DFT results

At the r2SCAN meta-GGA level, Ba2HoCu3O7 (space group Pmmm) shows a volume per atom of 13.2 Å³/atom.

When GaMo4S8 (F-43m) is measured, the volume is 17.77 Å³/atom (diffraction). At the DFT-LDA level, lacunar spinel GaMo4S8 (space group F-43m, #216) shows a volume per atom of 17.0 Å³/atom.

According to rVV10, ordered Ta0.5Nb0.5Te2 (space group R3m, #160) has a volume per atom of 27.9 Å³/atom.

According to MEAM (force field), Co7 Mn1 (space group Fm-3m, #225) has a volume per atom of 11.1 Å³/atom.